First-principles data

ZrAu6In (space group C2/m, No. 12); r2SCAN; compression modulus: 138 GPa
CsZnP (space group P-6m2, No. 187); r2SCAN0+SOC; theoretical smallest direct gap: 2.383 eV
ordered Cs0.5K0.5Fe2S3 (space group Amm2, No. 38); r2SCAN; energy above hull (E_hull): 5 meV atom⁻¹; E_coh: 4.09 eV per atom; theoretical density: 3.29 g/cc
GeAs2O4 (space group P2_1/c, No. 14), O vacancy, 4e position (0.46, 0.11, 0.75), grown under conditions most conducive to this defect; r2SCAN with HSE06 band edges (remark: further charges may be stable); E_form (E_F at midgap): 0.98 eV
ordered In0.8Al0.2P0.8Sb0.2 (space group R3m, No. 160), cell parameters taken from In4AlAs4Sb; PET-OMat-S (machine-learned potential) (remark: without LO-TO splitting); highest phonon wavenumber at q = 0 (without LO–TO splitting): 372 cm-1
LaSi3N5 (space group P2_12_12_1, No. 19); r2SCAN; vib. free energy (50 K): 100 meV atom⁻¹; vib. free energy (100 K): 99 meV atom⁻¹; vib. free energy (200 K): 93 meV atom⁻¹; vib. free energy (298 K): 82 meV atom⁻¹; vib. free energy (600 K): 20 meV atom⁻¹; vib. free energy (1000 K): -114 meV atom⁻¹
Ag3AuSe2 (space group R32), on the lattice of Ag3AuS2; vdW-DF3-opt2; theoretical smallest direct gap: 1.241 eV [lab value: unstrained Ag3AuSe2 (I4132): band gap 0.9 eV (powder, diffuse reflectance)]
Rh3Pt4Zn2 (space group C2/m, No. 12); r2SCAN; D(E_F): 0.99 per eV per atom
rhombohedral Sb2Te3(0001) on top of scheelite-type CaZnF4(001); r2SCAN+rVV10 with HSE06 band edges; valence band offset of Sb2Te3 with respect to CaZnF4: 5.46 eV; conduction band offset of Sb2Te3 with respect to CaZnF4: -2.15 eV
Rb2Li2SiO4 (space group P-1, No. 2), Ce replacing Li, most favourable growth environment for this defect, position 2i, (x, y, z) = (0.2, 0.59, 0.42); r2SCAN with HSE06 band edges; formation energy in the +3 charge state with the Fermi level at the valence band maximum: -4.23 eV; formation energy in the +2 charge state with the Fermi level at the valence band maximum: -3.57 eV; formation energy in the +1 charge state with the Fermi level at the valence band maximum: 0.49 eV; formation energy in the 0 charge state with the Fermi level at the valence band maximum: 5.52 eV; formation energy in the -1 charge state with the Fermi level at the valence band maximum: 11.38 eV
ZrSiC2 (space group P63mc); PBEsol; elastic-constant Debye temperature T_D: 445.9 K
KAgPtF6 (space group P312, No. 149); r2SCAN-L (remark: doubtful); m_e*: 4.94 m_e
MgTa2O6 (space group P4_2/mnm, No. 136), Mg vacancy, optimal growth conditions for forming the defect; r2SCAN with HSE06 band edges; formation energy in the +4 charge state with the Fermi level at the valence band maximum: 2.18 eV; formation energy in the +3 charge state with the Fermi level at the valence band maximum: 1.72 eV; formation energy in the +1 charge state with the Fermi level at the valence band maximum: 3.23 eV; formation energy in the -2 charge state with the Fermi level at the valence band maximum: 5.53 eV
AgGa5Se4S4 (space group P-42m, No. 111); HSE06; theoretical smallest direct gap: 1.82 eV; theoretical band gap with SOC: 1.49 eV
Mg14ZnSn (space group P-6m2, No. 187); r2SCAN; real part of the relative permittivity at 633 nm: -33; Im(ε) at 633 nm: 15
K6Co2O7 (space group P2_1/c, No. 14), (001) facet, top layer O, then K and CoO; r2SCAN+U; occupied surface-state energy relative to the VBM: 0.41 eV; tensile surface stress τ averaged over in-plane directions: 0.4 N/m